Measured properties

[measured] CaCd (bcc, Pm-3m, 2 atoms per cell): unit cell volume = 56.18 Å³, or 28.09 Å³ per atom
[measured] BaGdFeCuO5 (P4mm, Z = 1, powder XRD): unit cell volume = 116.5 Å³, or 12.94 Å³ per atom